Simulation summary

rutile ZnF2 [P42/mnm] was studied in r²SCAN, where its C_v(50 K) equals 11.7 J/(mol K), its C_v(100 K) equals 32.1 J/(mol K), its C_v(200 K) equals 55.8 J/(mol K), its C_v(298 K) equals 64.8 J/(mol K), its C_v(600 K) equals 72.0 J/(mol K) and its C_v(1000 K) equals 73.8 J/(mol K). Experiment gives it a heat capacity of 65.7 J/(mol K) (298.15 K, evaluated compilation).
Within r2SCAN+U, gadolinite-(Y) (Y2Be2FeSi2O10) is found to have a C_v(50 K) of 24 J/(mol K), a C_v(100 K) of 92 J/(mol K), a C_v(200 K) of 204 J/(mol K), a C_v(298 K) of 277 J/(mol K), a C_v(600 K) of 371 J/(mol K) and a C_v(1000 K) of 403 J/(mol K).
Within r2SCAN+U, Tb2Co(SO4)2(TeO3)2 [P-1] is found to have a C_v(50 K) of 76 J/(mol K), a C_v(100 K) of 178 J/(mol K), a C_v(200 K) of 300 J/(mol K), a C_v(298 K) of 370 J/(mol K), a C_v(600 K) of 466 J/(mol K) and a C_v(1000 K) of 500 J/(mol K).
L12 MgAg3 [Pm-3m] was studied in r²SCAN, where its C_v(50 K) equals 43.6 J/(mol K), its C_v(100 K) equals 75.2 J/(mol K), its C_v(200 K) equals 92.0 J/(mol K), its C_v(298 K) equals 96.0 J/(mol K), its C_v(600 K) equals 98.8 J/(mol K) and its C_v(1000 K) equals 99.6 J/(mol K).
Within r2SCAN+rVV10, ScH2Br [R-3m] is found to have a C_v(50 K) of 12.0 J/(mol K), a C_v(100 K) of 30.0 J/(mol K), a C_v(200 K) of 46.4 J/(mol K), a C_v(298 K) of 57.2 J/(mol K), a C_v(600 K) of 80.0 J/(mol K) and a C_v(1000 K) of 91.2 J/(mol K).
Within r²SCAN, BeZnSn2As4 [I-4] is found to have a C_v(50 K) of 56.8 J/(mol K), a C_v(100 K) of 116.0 J/(mol K), a C_v(200 K) of 165.6 J/(mol K), a C_v(298 K) of 181.6 J/(mol K), a C_v(600 K) of 194.4 J/(mol K) and a C_v(1000 K) of 197.6 J/(mol K).
MgCrN2 [P6_3/mmc] was studied in r²SCAN, where its C_v(50 K) equals 1.2 J/(mol K), its C_v(100 K) equals 12.4 J/(mol K), its C_v(200 K) equals 44.0 J/(mol K), its C_v(298 K) equals 65.6 J/(mol K), its C_v(600 K) equals 88.8 J/(mol K) and its C_v(1000 K) equals 95.6 J/(mol K).
ScAlCr2O6 [R3] was studied in r2SCAN+U, where its C_v(50 K) equals 8 J/(mol K), its C_v(100 K) equals 43 J/(mol K), its C_v(200 K) equals 126 J/(mol K), its C_v(298 K) equals 176 J/(mol K), its C_v(600 K) equals 227 J/(mol K) and its C_v(1000 K) equals 241 J/(mol K).
Within r2SCAN+rVV10, Cu2CdSnTeSe3 [Cm] is found to have a C_v(50 K) of 84.0 J/(mol K), a C_v(100 K) of 146.4 J/(mol K), a C_v(200 K) of 183.2 J/(mol K), a C_v(298 K) of 192.0 J/(mol K), a C_v(600 K) of 197.6 J/(mol K) and a C_v(1000 K) of 199.2 J/(mol K).
β-tellurium monoiodide (TeI) [C2/m] was studied in r2SCAN+rVV10, where its C_v(50 K) equals 31.8 J/(mol K), its C_v(100 K) equals 43.4 J/(mol K), its C_v(200 K) equals 48.0 J/(mol K), its C_v(298 K) equals 49.0 J/(mol K), its C_v(600 K) equals 49.6 J/(mol K) and its C_v(1000 K) equals 49.8 J/(mol K).
Within r²SCAN, spinel zinc thiochromite (ZnCr2S4) [Fd-3m] is found to have a C_v(50 K) of 22.4 J/(mol K), a C_v(100 K) of 72.1 J/(mol K), a C_v(200 K) of 132.3 J/(mol K), a C_v(298 K) of 153.3 J/(mol K), a C_v(600 K) of 168.7 J/(mol K) and a C_v(1000 K) of 172.2 J/(mol K).
Within r²SCAN, Li4BiRhO6 [C2] is found to have a C_v(50 K) of 25 J/(mol K), a C_v(100 K) of 84 J/(mol K), a C_v(200 K) of 186 J/(mol K), a C_v(298 K) of 236 J/(mol K), a C_v(600 K) of 281 J/(mol K) and a C_v(1000 K) of 293 J/(mol K).